Computed values

With r2SCAN+U, we obtain for MnSnGeO6 (P42nm, No. 102) (at T = 600 K) a frequency ω at which the normalized cumulative κL reaches 50% of 94 1/cm and a frequency ω at which the normalized cumulative κL reaches 90% of 244 1/cm.
With r2SCAN meta-GGA, we obtain for K2NiS2 (Immm, No. 71) an electron DOS effective mass of 4.1 m0, an effective density of states in the conduction band at 300 K of 2.1e+20 cm^-3, an energy separation to the next conduction band of 2.47 eV, a hole mass of 2.7 m0, a hole DOS mass mdh of 7.9 m0 and an effective DOS Nv (T = 300 K) of 5.6e+20 cm^-3.
Calculations on negative charge carriers (e⁻) in MgAl2S4 (R-3m, No. 166) with r2SCAN + spin-orbit coupling yield a 300 K Seebeck coefficient when doped to 1e+18 carriers per cubic centimeter of -558 μV/K, a 300 K Seebeck coefficient when doped to 1e+19 carriers per cubic centimeter of -362 μV/K, a 300 K Seebeck coefficient when doped to 1e+20 carriers per cubic centimeter of -184 μV/K and a 300 K Seebeck coefficient when doped to 1e+21 carriers per cubic centimeter of -62 μV/K.
Calculations on Y4SnS2 (Cmcm, No. 63) with r2SCAN+rVV10 yield a C44 of 33.3 GPa, a C55 of 47.5 GPa and a C66 of 69.8 GPa.
With r2SCAN meta-GGA, we obtain for Pd4Pt2Zn (C2/m, No. 12) a Pd 4d orbital occupancy per atom of 9.3, a DOS-weighted average of E − EF over occupied Pd 4d states of -2.66 eV, a Pt 5d orbital occupancy per atom of 9.0, a DOS-weighted average of E − EF over occupied Pt 5d states of -3.05 eV, a Zn 3d orbital occupancy per atom of 10 and a DOS-weighted average of E − EF over occupied Zn 3d states of -6.95 eV.
Calculations on L21 Ni2TiGa with vdW-DF2 yield a Ni spin magnetic moment ms of 0.00 μB and a Ti spin magnetic moment ms of 0.00 μB.
Calculations on Cs2OsCl4F2 (I4/mmm, No. 139) with r2SCAN+rVV10 yield an atomic volume of 27.2 A^3/atom.
Calculations on BaRuNiO6 (P312) with HSE06 hybrid DFT yield a formation energy of -1.23 eV per atom.
With GGA-PBEsol, we obtain for TiAu2Cu (P4mm, No. 99) a magnetic moment per atom of 0.14 μ_B/atom.
Calculations on Nb3VO8 (Pmmm, No. 47) (-2.4% [100] uniaxial strain, lateral dimensions fixed) with GGA-PBEsol (remark: doubtful) yield a strain energy per atom of 7.025 meV per atom and an applied uniaxial stress (σ > 0 for tension) of -8.340 GPa.
Calculations on MgNi4O5(O2)2 (P2/c) with r2SCAN+U yield an absolute difference between majority- and minority-spin VBM energies of 0.92 eV and an E_CBM(opposite spin) − E_CBM of 0.46 eV.
Calculations on SrI4 (P-1, No. 2) with r2SCAN meta-GGA yield a mass per unit volume of 4.38 g/cc and a cohesive energy per atom of 2.53 eV per atom.
Calculations on ZnBeTe2 (Pna21, No. 33) with r2SCAN shifted to the HSE06 gap + spin-orbit coupling yield a n∞ of 2.66, a clamped-ion dielectric permittivity ε(∞) of 7.10, an optical constant n at 589 nm of 2.86, an optical anisotropy Δn in the long-wavelength limit of 0.039, a birefringence at a wavelength of 589 nm of 0.053 and a direct absorption edge (α = 1 μm⁻¹) of 3.18 eV.
With DFT-LDA, we obtain for SrTiIrGa (F-43m, No. 216) (remark: doubtful) an effective mass of electrons of 0.88 m0.
With r2SCAN+rVV10, we obtain for C16H20Cl2FeMnN6O2 (P-1, No. 2) a first-order pressure coefficient of the electronic gap of -29.6 meV/GPa, a computed slope of Eg versus the natural logarithm of volume of 0.45 eV, a computed change in the smallest direct energy gap per unit volumetric strain of 0.46 eV, a log-log slope of magnetic moment versus volume of 0.00 and a K of 15.3 GPa.
Calculations on AgCuS (Pnma, No. 62) with GGA-PBEsol yield a computed minimum direct band gap of 0.527 eV. When AgCuS (room-temperature orthorhombic (beta), Cmc21) is measured, the band gap is 1.25 eV (powder, 300 K, diffuse reflectance).